DFT results

[PBEsol+DMFT at 600 K with a fixed double counting] LiTi₉Co₂C₉ (No. 123), double counting: fixed, bands: pbesol, kelvin: 600: smaller of the magnetic-ion shares of the valence and conduction band edge states in DMFT, taken as 0 when no gap exists or a wide band sets it = 0.00 %
[r2SCAN meta-GGA] monoclinic strontium metaniobate, neutral V_O, site 4e at 0.25 0.03 0.65, O-rich: E_f = 5.83 eV
[r2SCAN+rVV10] Rb₆SrBr₈ (No. 148): avg. Bader charge (Rb) = 0.84 e, avg. Bader charge (Sr) = 1.57 e, avg. Bader charge (Br) = -0.83 e
[r2SCAN meta-GGA] Pr5Co2B6 (R-3m) (remark: 4f levels left out): theoretical energy band gap = 0.00 eV
[r2SCAN+DMFT at 600 K with a fixed double counting, paramagnetic] Hf5NbC6 (C2/m): DMFT gap in the paramagnetic phase = 0.0 eV, DMFT mass enhancement 1/Z = 1.01, coefficient of the T-linear electronic heat capacity per formula unit in DMFT = 5.0 mJ/(mol K²), instantaneous local moment from dynamical mean-field theory = 1.628 μ_B, local magnetic moment at long times in dynamical mean-field theory = 0.00 μ_B
[r2SCAN meta-GGA] CaMgSi (P21/m): theoretical smallest valence-to-conduction band separation at the same k-point = 0.28 eV; vs experiment: CaMgSi (Pnma): band gap 0.26 eV (photoemission)
[r2SCAN meta-GGA] (110) TiV₂Tc₂ surface (No. 123): specific surface energy = 2.87 J m-2
[r2SCAN+rVV10] SrCl₂(111)/HfS₂(0001), lattice match 2: separation work = 0.178 J m-2, minimum interfacial distance = 3.25 Å, interface dipole Δ = -0.0119 eV
[r2SCAN with HSE06 band edges] brannerite-type zinc metavanadate (No. 12), vanadium-on-zinc antisite defect: (+3/+2) level relative to the valence band maximum = 1.70 eV, (+3/+2) level's depth below the conduction band minimum = 2.12 eV, (+2/+1) level relative to the valence band maximum = 1.97 eV, (+2/+1) level's depth below the conduction band minimum = 1.84 eV, (+1/0) level relative to the valence band maximum = 2.83 eV, (+1/0) level's depth below the conduction band minimum = 0.99 eV
[r2SCAN meta-GGA] ScGaAl2S6 (C2/c), at 300 K: size of cubic forces relative to harmonic forces in per cent for classical thermal motion = 18, percent of heat-carrying phonon scattering due to four-phonon processes = 26, percentage contribution of tunneling to thermal conductivity = 33
[r2SCAN+rVV10] RbMgAlCl₆ (No. 163): avg. Bader charge (Rb) = 0.89 e, avg. Bader charge (Mg) = 1.74 e, avg. Bader charge (Al) = 2.48 e, avg. Bader charge (Cl) = -0.85 e
[r2SCAN meta-GGA] RbGeIO₆ (No. 149), at 600 K: frequency at which the normalised accumulated lattice thermal conductivity reaches 50% = 91 1/cm, frequency at which the normalised accumulated lattice thermal conductivity reaches 90% = 305 1/cm
[HSE06 hybrid DFT] a-In₄₀O₆₀, V_O (remark: this method failed its lab check; a learned potential made the glass; often metastable): site-to-site standard deviation of the ε(+2/0) transition level relative to the valence band maximum = 0.15 eV
[GGA-PBEsol] Ag3In4 (C2/m): cell volume per atom = 22.7 Å³ per atom
[r2SCAN+rVV10] LiZnPSe₄ (No. 82): cell volume per atom = 24.3 Å³ per atom
[r2SCAN+rVV10] KLuTe₂ (No. 194): valence-band hole effective mass within the ab plane = 0.38 mₑ, hole effective mass along [001] = 9.6 mₑ
[r2SCAN meta-GGA] Ti₆Bi₂N (No. 164): modulus of rigidity (G) = 38.7 GPa, E = 104 GPa, Poisson's ratio = 0.35, density ρ = 7.91 g/cm^3, bulk modulus under hydrostatic loading = 113 GPa, A^U = 0.62
[r2SCAN meta-GGA] MgAl₂Nb₆C₃ (No. 8): bulk modulus B = 167 GPa
[r2SCAN+U+rVV10] Tl3MoCl7 (Cm): net magnetic moment μ = 0.00 μ_B/atom
[r2SCAN+U] BaLaFe₂O₆ (No. 225): E_f = -2.48 eV per atom
[GGA-PBEsol] Na5H4F (R-3m): theoretical energy band gap = 3.44 eV
[r2SCAN meta-GGA] La₁₁Pt₄Ga₉ (No. 65): density of electronic states at ε_F = 0.54 per eV per atom
[HSE06 hybrid DFT] Ag₃AsS₄ (silver thioarsenate) (No. 31), (010) face, 2 S termination above 2 Ag, from the bulk band edges: surface electron affinity = 4.68 eV
[r2SCAN with HSE06 band edges] Ca₃ZrSi₂O₉ (No. 14), Co_Zr: (+3/+1) level relative to the valence band maximum = 0.32 eV, (+3/+1) level's depth below the conduction band minimum = 6.01 eV, (+1/0) level relative to the valence band maximum = 1.40 eV, (+1/0) level's depth below the conduction band minimum = 4.94 eV, (0/−1) level relative to the valence band maximum = 1.96 eV, (0/−1) level's depth below the conduction band minimum = 4.38 eV